DFT results

LDA gives a sheet of WMoO6 (Amm2) (1 layer) an energy of cleavage of 0.4 J m-2. PBE predicts that zinc-blende CdSe (+0.5% biaxial strain parallel to (001)) has a V/N of 29 A^3/atom. In the lab, unstrained CdSe (P63mc) shows a volume of 28.05 Å³/atom (diffraction). r2SCAN+U gives AlWO4 (C2/m) a V/N of 10 A^3/atom. When it is measured, the volume is 9.78 Å³/atom (diffraction). HSE06 predicts that Os$_2$SbAsTe$_2$ (#4) has a calculated band gap of 1.8 eV.